DFT results

Formula  Space group  System  experiment  Method  Remark  Volume [Å³ per atom]
GeSiC2  R3m, rhombohedral  -  -  r²SCAN  -  11.6
NbPt2  Immm, orthorhombic  +2% strain applied along the [010] axis  unstrained NbPt2 (Immm): volume = 15.60 Å³/atom (diffraction)  CHGNet 0.3.0 (machine-learned potential)  -  16.3
Fe3B4  Immm, orthorhombic  -  -  r²SCAN  -  7.7
Ba3La3ScSe8  R-3m, rhombohedral  -  -  r2SCAN+rVV10  -  32.3
Fr2HgH4  Pnma, orthorhombic  -  -  r²SCAN  -  24.9
ScAgCd2  Fm-3m  -0.8% biaxial strain in the (111) plane  -  HSE06  -  19.8
Y2AgZn3Ga4  P-4m2, tetragonal  -  -  r²SCAN  -  18.3
ZrVO4  C2/m  -  -  r2SCAN+U  -  13.1
PtSeTe  C2/m, monoclinic  -  -  BEEF-vdW  -  25.4
Au6Zn12Sn  R-3m, rhombohedral  -  -  r²SCAN  -  17.3
WMoO5  P21, monoclinic  -  -  r2SCAN+rVV10  -  11.5
KLuO2  P63/mmc, hexagonal  -  -  PBEsol  -  15.0
NaLiZnTe2  P3m1, trigonal  -  -  PBEsol  -  25.5
Na2(SH)Br  P21/m, monoclinic  -  -  r²SCAN  -  20.8
BaLaAu2Sn2  P-3m1, trigonal  +0.5% strain applied along the [0001] axis  -  PBEsol  -  27.7
MgNpRuO6  P321, trigonal  -  -  r²SCAN  -  11.7
Suzuki phase Na6MnCl8  -  -  volume = 23.59 Å³/atom (diffraction)  r²SCAN  -  23.2
ZrNbRe2  P4/mmm, tetragonal  -  -  LDA  -  16.4
Sr2TiSnO6  C2/m, monoclinic  -  -  rigid-ion Morse (force field)  doubtful  12.7
Rb2K2CdSb2  R-3m, rhombohedral  -  -  r2SCAN+rVV10  -  46.6
InSbS  C2/m  -  -  r2SCAN+D3(BJ)  -  29.5
Ni2CuIn  I4/mmm  -  -  r²SCAN  -  12.9
C6H11ClNO2Rh  P-1, triclinic  -  volume = 11.19 Å³/atom (180 K, diffraction)  r2SCAN+rVV10  -  10.4
HfSi2O6  C2/c, monoclinic  -  -  r²SCAN  -  12.7
TaNbN2  P31m, trigonal  -  -  SevenNet-0 (machine-learned potential)  -  11.7
K3CeTa2O9  P-3m1  -  -  r²SCAN  -  14.3
Zr2V2CN  P2/m, monoclinic  -  -  SG4  -  13.3
Zr0.25Ti0.75  P63/mmc, hexagonal  disordered solid solution  -  r²SCAN  -  18.8
Cu18Zn2O15  C2  -  -  r2SCAN+rVV10  -  11.8
R-Nb2O5  -  -3% strain applied along the [001] axis  unstrained Nb2O5 (C2/m): volume = 14.64 Å³/atom (diffraction)  BLYP  -  14.5
rutile-type IrO2  -  -  volume = 10.68 Å³/atom (diffraction)  LAK  -  11.0
Tb2Cu(SO4)2(OH)4  P21/c  -  volume = 10.72 Å³/atom (293 K, diffraction)  r2SCAN+U  -  10.6